Computed values

FeOF in Pmn2_1, #31 was studied in r2SCAN+U, where its rms displacement along one axis at 0 K (Fe) equals 0.039 Å, its rms displacement along one axis at 0 K (O) equals 0.055 Å and its rms displacement along one axis at 0 K (F) equals 0.061 Å.

Within r2SCAN, Fe2Al2Si3 in P6_3/mmc, #194 (remark: the magnetic order is undecided) is found to have a largest atomic moment of 0.11 μB, a magnetisation of 0.03 T, a size of the spin polarisation at Fermi level of 28 % and a lead of parallel spins over the best other order of 1 meV per magnetic atom.

FrKF2 in R-3m, #166 (-2.4% biaxial strain in the (0001) plane) was studied in r2SCAN (remark: without LO-TO splitting), where its top optical phonon equals 252 cm⁻¹.

Within r2SCAN+rVV10, In2Se3 in Cc, #9 is found to have a hole mass (at 8° from c) of 0.29 m_e, a hole mass (along b) of 1.9 m_e and a hole mass (at 8° from the normal to the bc plane) of 4.3 m_e.

Within r2SCAN with HSE06 band edges, a C dopant on a N site in Al17O21N3 in P1, #1 (site 1a at 0.48 0.24 0.51) is found to have a transition level below conduction band (+3/+2) of 5.79 eV, a transition level above valence band (+2/+1) of 1.24 eV, a transition level below conduction band (+2/+1) of 4.63 eV, a transition level above valence band (+1/0) of 1.42 eV and a transition level below conduction band (+1/0) of 4.45 eV.

KNaSrBr4 in Imma, #74 was studied in r2SCAN+rVV10, where its hole mass (along b) equals 2.6 m_e, its hole mass (along c) equals 4.9 m_e and its hole mass (along a) equals 18 m_e.

Co2Ga in I4/mmm was studied in r2SCAN with spin–orbit coupling, where its spin magnetisation equals 1.08 T.

Within r2SCAN, Au3In2Ga in Cmcm, #63 is found to have an energy of formation of -0.23 eV per atom.

CoIrAsO6 in P-31c, #163 (at 600 K) was studied in r2SCAN+U, where its lattice thermal conductivity (a) equals 5.4 W/(m K), its lattice thermal conductivity (b) equals 5.4 W/(m K) and its lattice thermal conductivity (c) equals 3.2 W/(m K).

The (111) surface of Fe2Ti2O7 in C2/m was studied in r2SCAN+U, where its surface energy equals 0.88 J/m².

Within r2SCAN, SmSbO4 in P21/c (remark: 4f levels left out) is found to have an energy above hull of 0.0 meV/atom, a density of 7.16 g/cm³ and a formation energy with spin-orbit coupling of -2.581 eV/atom.

Within r2SCAN+rVV10 shifted to the HSE06 gap, Rb2GdScS4 in P-3m1, #164 is found to have a refractive index at long wavelengths of 2.22, an electronic permittivity of 4.94, a refractive index at 589 nm of 2.35, a birefringence at long wavelengths of 0.112, a birefringence at 589 nm of 0.150 and a Abbe number of 13.

Hole-type charge carriers in SrCaMgP2 in Cmc2_1, #36 was studied in r2SCAN with spin–orbit coupling, where its Seebeck coefficient at 300 K (doping 1e+18 per cm³) equals 452 μV/K, its Seebeck coefficient at 300 K (doping 1e+19 per cm³) equals 258 μV/K, its Seebeck coefficient at 300 K (doping 1e+20 per cm³) equals 99 μV/K and its Seebeck coefficient at 300 K (doping 1e+21 per cm³) equals 44 μV/K.

Na2BaS2 in P-3m1, #164 was studied in r2SCAN+rVV10, where its distance to the next valence band equals 0.00 eV.

Within r2SCAN, ordered Ba0.2Ca0.8Pd in P4/mmm, #123 is found to have a mean interband ε2 from 800 to 2500 nm of 39.

La2BiO2 in I4/mmm was studied in r2SCAN, where its lattice constant a equals 4.078 Å and its lattice constant c equals 14.24 Å. In the lab, it shows a = 4.084 Å (powder).

Within r2SCAN with HSE06 band edges, the Er5Si3–ZnO(0001) interface (remark: this method failed its lab check; 4f levels left out) is found to have an electron barrier of -0.21 eV and a hole barrier of 2.71 eV.

Within r2SCAN+rVV10 with HSE06 band edges, a Ta dopant on a Ti site in TiF4 in Pnma, #62 (site 4c at 0.07 0.25 0.14) (remark: further charges may be stable; Its formation energy is below zero at every Fermi level, so either the crystal takes up this defect in bulk, or a competing phase that would limit it isn't listed) is found to have a transition level above valence band (+1/0) of 4.81 eV and a transition level below conduction band (+1/0) of 1.65 eV.

Within r2SCAN, BeV2O6 in C2 is found to have a shear modulus of 22 GPa and a Young's modulus of 47 GPa.

Within PBEsol, La6Al2O in Fm-3m, #225 (-0.75% uniaxial strain along [110]) is found to have a density of states within about 0.2 eV of the Fermi level of 1.052 states/eV per atom, an energy relative to the unstrained cell of 0.321 meV/atom and a uniaxial stress, positive in tension of -0.493 GPa.

Within r2SCAN+rVV10, RbUTaS6 in P312 is found to have an elastic constant (C11) of 65.1 GPa, an elastic constant (C12) of 39.3 GPa, an elastic constant (C13) of 16.4 GPa, an elastic constant (C33) of 16.0 GPa, an elastic constant (C44) of 9.1 GPa and an elastic constant (C15) of 6.2 GPa.

GdPuMn2As2O2 in P4mm, #99 was studied in r2SCAN, where its interband ε2 (3 eV) equals 9.3 and its interband ε2 (5 eV) equals 6.8.

Within r2SCAN shifted to the HSE06 gap, D03-type V3Al is found to have a refractive index at long wavelengths of 6.00, an electronic permittivity of 36.1, a refractive index at 589 nm of 3.88, an onset of direct absorption at 1 per μm of 0.89 eV, a calculated onset above band gap of 0.00 eV and an onset of direct absorption at 10 per μm of 0.93 eV.

Within r2SCAN, ZnSn(BO3)2 in R-3 is found to have a hole mass (in the ab plane) of 1.4 m_e and a hole mass (along c) of 4.0 m_e.